Simulation summary

Calculations on LuCoS (F-43m) with PBE yield a mass density of 9.06 g cm⁻³, an E_hull (compound itself excluded from the hull) of 602 meV per atom, a cohesive energy of the solid of 4.71 eV/atom and a D(EF) of 0.09 per eV per atom.

Calculations on MgCdGe2P4 (I-4) with HSE06 yield a computed band-gap energy of 2.14 eV.

With r2SCAN, we obtain for Cd3Pb (Pm-3m) a mass density of 9.195 g cm⁻³, an average nearest-neighbour interatomic distance of 3.264 Å, an a of 4.615 Å, an average distance from Pb to its 12 nearest neighbors of 3.264 Å and an average distance from Cd to its 12 nearest neighbors of 3.264 Å.

With r2SCAN+rVV10, we obtain for NaBiTi2O6 (NBT) (Amm2) a computed smallest direct gap of 2.97 eV. In the lab, NaBiTi2O6 (alloy, R3c) shows a band gap of 3.26 eV (diffuse reflectance).

Calculations on NaLi3O (R3m) with r2SCAN yield a mass density of 1.21 g cm⁻³, an E_hull (compound itself excluded from the hull) of 165 meV per atom, a cohesive energy of the solid of 2.75 eV/atom and a D(EF) of 0.20 per eV per atom.

Calculations on USb2 (uranium diantimonide) (P4/nmm) with r2SCAN yield a magnetic moment per atom of 0.00 μB/atom.

Calculations on BaNb2O6 (barium metaniobate) (P4) with r2SCAN (remark: without LO-TO splitting) yield a highest phonon wavenumber at q = 0 (without LO–TO splitting) of 919 cm⁻¹.

With r2SCAN+rVV10, we obtain for Cs2LiInBi2 (Ibam) a G-modulus of 8 GPa and an E of 20.8 GPa.

With PET-OMat-S (machine-learned potential), we obtain for NbVC2 (P-6m2) a VRH shear modulus G of 73.60 GPa, a Hill-averaged Young's modulus of 198.9 GPa and a polycrystalline Poisson's ratio ν (Hill average) of 0.351.

Calculations on Y6FeBi2 (P-62m) with r2SCAN+rVV10 yield a mass density of 6.63 g cm⁻³, an E_hull (compound itself excluded from the hull) of 13 meV per atom, a cohesive energy of the solid of 4.52 eV/atom and a D(EF) of 0.83 per eV per atom.

Calculations on KBrF4 (potassium tetrafluorobromate(III)) (I4/mcm) with PBEsol yield a VRH shear modulus G of 8.80 GPa, a Hill-averaged Young's modulus of 23.31 GPa, a single-crystal elastic constant C11 of 27.90 GPa, a single-crystal elastic constant C12 of 18.38 GPa and a single-crystal elastic constant C13 of 17.69 GPa.

With r2SCAN+rVV10, we obtain for TiTa6W (R3m) an average volume per atom of 17.4 Å³/atom.